DFT results

When BeLi₂SiTe₄ in #82 is calculated with r2SCAN+rVV10, the stiffness coefficient c11 is 52.1 GPa, the stiffness coefficient c12 is 20.2 GPa, the stiffness coefficient c13 is 30.5 GPa, the stiffness coefficient c33 is 44.9 GPa, the stiffness coefficient c44 is 25.2 GPa and the stiffness coefficient c66 is 15.8 GPa.
When P₃S₂SeY₆ in #12 is calculated with r2SCAN, the stiffness coefficient c44 is 90.4 GPa, the stiffness coefficient c55 is 51.4 GPa, the stiffness coefficient c66 is 47.9 GPa, the stiffness coefficient c15 is 21.3 GPa, the stiffness coefficient c25 is -10.0 GPa and the stiffness coefficient c35 is -6.4 GPa.
When C₂₂H₂₄N₄O₄Zn in #2 is calculated with r2SCAN+rVV10, the stiffness coefficient c45 is 9.7 GPa, the stiffness coefficient c46 is -8.6 GPa and the stiffness coefficient c56 is -8.5 GPa.
We ran r2SCAN on CCo₂GeSnY₂ in #8 and found that its stiffness coefficient c46 is 5.8 GPa.
When calcite-type magnesium carbonate is calculated with r2SCAN, the stiffness coefficient c11 is 269 GPa, the stiffness coefficient c12 is 76.4 GPa, the stiffness coefficient c13 is 60.8 GPa, the stiffness coefficient c33 is 160 GPa, the stiffness coefficient c44 is 59.2 GPa and the stiffness coefficient c14 is 20.6 GPa. As measured, it has a C11 of 259 GPa (magnesite), a C12 of 75.6 GPa (magnesite), a C13 of 58.8 GPa (ultrasonic), a C33 of 156 GPa (ultrasonic) and a C44 of 54.8 GPa (ultrasonic).
We ran r2SCAN on MgPd2Zn2Ga2 in R-3m and found that its stiffness coefficient c11 is 203 GPa, its stiffness coefficient c12 is 116 GPa, its stiffness coefficient c13 is 41.5 GPa, its stiffness coefficient c33 is 156 GPa, its stiffness coefficient c44 is 23.3 GPa and its stiffness coefficient c14 is -0.1 GPa.
We ran r2SCAN on Zr12CuAl3 in P4/mmm and found that its stiffness coefficient c11 is 149 GPa, its stiffness coefficient c12 is 77.5 GPa, its stiffness coefficient c13 is 78.0 GPa, its stiffness coefficient c33 is 147 GPa, its stiffness coefficient c44 is 59.1 GPa and its stiffness coefficient c66 is 62.4 GPa.
When Ba4Ir in Cmmm is calculated with r2SCAN+rVV10, the stiffness coefficient c44 is 7.5 GPa, the stiffness coefficient c55 is 8.3 GPa and the stiffness coefficient c66 is 7.9 GPa.
We ran r2SCAN on Ta6W in C2/m and found that its stiffness coefficient c11 is 310 GPa, its stiffness coefficient c12 is 175 GPa, its stiffness coefficient c13 is 157 GPa, its stiffness coefficient c22 is 309 GPa, its stiffness coefficient c23 is 169 GPa and its stiffness coefficient c33 is 306 GPa.
We ran r2SCAN on Ag2MnGeS4 in I-42m and found that its stiffness coefficient c11 is 74.1 GPa, its stiffness coefficient c12 is 55.8 GPa, its stiffness coefficient c13 is 53.9 GPa, its stiffness coefficient c33 is 82.8 GPa, its stiffness coefficient c44 is 20.0 GPa and its stiffness coefficient c66 is 26.5 GPa.
When KAu(IO3)4 in P1 is calculated with r2SCAN, the stiffness coefficient c11 is 27.3 GPa, the stiffness coefficient c12 is 7.6 GPa, the stiffness coefficient c13 is 10.7 GPa, the stiffness coefficient c22 is 50.4 GPa, the stiffness coefficient c23 is 8.0 GPa and the stiffness coefficient c33 is 62.2 GPa.
We ran r2SCAN+U on BaCuNiF7 in C2 and found that its stiffness coefficient c44 is 46.4 GPa, its stiffness coefficient c55 is 34.2 GPa, its stiffness coefficient c66 is 29.9 GPa, its stiffness coefficient c15 is 0.7 GPa, its stiffness coefficient c25 is -1.1 GPa and its stiffness coefficient c35 is 4.5 GPa.